Calculated properties

## ZrRuCoAl in F-43m, no. 216
vdW-DF2 results
frequency of the lowest Γ-point optical mode (negative values denote imaginary frequencies): 197.7 cm^-1

## NiSb2F12 (nickel hexafluoroantimonate) in P-1, no. 2
r2SCAN+U+rVV10 results
rms displacement of F along the a axis at 298 K: 0.126 Å
r.m.s. amplitude of vibration of fluorine parallel to the b axis at 298 K: 0.122 Å
root mean square atomic displacement (F, ∥ c, 298 K): 0.128 Å

## La2NTe in Cccm, no. 66
r2SCAN+rVV10 results
density of states effective mass for electrons: 0.69 m_e
NC (300 K): 1.4e+19 cm⁻³
energy of the next same-spin conduction band above the lowest conduction band: 0.20 eV
effective hole mass: 0.93 m_e
mh* (DOS): 1.5 m_e
VB effective density of states at room temperature: 4.6e+19 cm⁻³

## Na2AgPSe4 in I-4
r2SCAN+rVV10 results
average net Bader charge per Na atom: 0.87 e
average net Bader charge per Ag atom: 0.31 e
average net Bader charge per P atom: 0.53 e
average net Bader charge per Se atom: -0.64 e

## α-quartz silicon(IV) oxide in P3221, no. 154
rigid-ion Morse (force field) results
structural energy difference relative to the Fd-3m form: -74.01 meV per atom

## Mg2RuSn in P63/mmc, no. 194
r²SCAN results
average volume per atom: 19.3 Å^3/atom

## AuSeO3 in P-1, no. 2, (100) face, O-terminated, with Se and O beneath, from the bulk band edges
r2SCAN+rVV10 results
surface ionization potential (IP): 5.83 eV

## CuPt2S4 in P2/m, no. 10, H in an interstitial position (H_i)
HSE results
E(+/0) - E_VBM: 0.89 eV
E_CBM - E(+/0): 0.01 eV

## EuFe2Al8 in Pbam, no. 55
r²SCAN results
average net Bader charge per Eu atom: 1.14 e
average net Bader charge per Fe atom: -4.05 e
average net Bader charge per Al atom: 0.87 e

## CsKCaF4 in I4mm, no. 107
r²SCAN results
me*: 0.55 m_e

## LaNi3 in R-3m, no. 166
r²SCAN results
ε″ (interband, 3 eV): 13
ε″ (interband, 5 eV): 5.5

## CsKPb2Cl6 in R3, no. 146
r2SCAN+rVV10 results
energy spacing of the two uppermost valence bands: 1.50 eV

## hexagonal Cr2AlC(0001) deposited on monoclinic LaTaO4(001)
r2SCAN+rVV10 results
remark: this method failed a lab check: work of separation
work of separation W_sep: 1.72 J m-2

## Sc3CuO in Pm-3m, no. 221
r²SCAN results
C11: 214 GPa
C12: 59.9 GPa
C44: 72.5 GPa

## Zr2RhIr in Cmcm, no. 63
r²SCAN results
average net Bader charge per Zr atom: 1.70 e
average net Bader charge per Rh atom: -1.34 e
average net Bader charge per Ir atom: -2.06 e

## AlP3N3Cl9 in Pmn21, no. 31
r2SCAN+rVV10 results
average volume per atom: 23.3 Å^3/atom
experiment: volume 23.64 Å³/atom (100 K, diffraction)